Simulation summary

KScTe2 (space group R-3m, #166)
functional: PET-MAD-S 1.6 (machine-learned potential)
remark: without LO-TO splitting
top zone-centre optical mode: 247 cm-1

magnesium chloride fluoride (space group P4/nmm, #129)
functional: DFT-r2SCAN
remark: without LO-TO splitting
top zone-centre optical mode: 476 cm-1

NiAgAl2 (space group C2/m, #12)
functional: PET-OMat-S (machine-learned potential)
remark: without LO-TO splitting
top zone-centre optical mode: 319 cm-1

L12 TiPd3, fixed TiZn3 cell
functional: PET-OMat-S (machine-learned potential)
remark: without LO-TO splitting
top zone-centre optical mode: 206 cm-1

ZrWSi (space group P3m1, #156)
functional: DFT-PBEsol
remark: without LO-TO splitting
top zone-centre optical mode: 427 cm-1

NaTlMg2F6 (space group R3)
functional: DFT-r2SCAN
remark: without LO-TO splitting
top zone-centre optical mode: 481 cm-1

alpha-Na3PO4 (space group P-421c)
functional: DFT-r2SCAN
remark: without LO-TO splitting
top zone-centre optical mode: 1098 cm-1

PO2 (space group Cc, #9)
functional: DFT-HSE06
remark: without LO-TO splitting
top zone-centre optical mode: 1328 cm-1

In2PN (space group R3m, #160)
functional: PET-OMAD-S (machine-learned potential)
remark: without LO-TO splitting
top zone-centre optical mode: 488 cm-1

wurtzite boron phosphide (space group P63mc, #186)
functional: r²SCAN+D3(BJ)
remark: without LO-TO splitting
top zone-centre optical mode: 827 cm-1
experimental value: BP (zinc blende, F-43m): highest zone-centre phonon 794 cm⁻¹ (300 K, Raman scattering)

rocksalt lead(II) selenide (space group Fm-3m, #225), (001) in-plane biaxial strain of +1.5%
functional: DFT-PBEsol
remark: without LO-TO splitting
top zone-centre optical mode: 54 cm-1
experimental value: unstrained PbSe (Fm-3m): zone-centre TO phonon 5.4 meV (far-infrared reflection)

Ti3AlB (space group Pm-3m)
functional: PET-OMAD-S (machine-learned potential)
remark: without LO-TO splitting
top zone-centre optical mode: 700 cm-1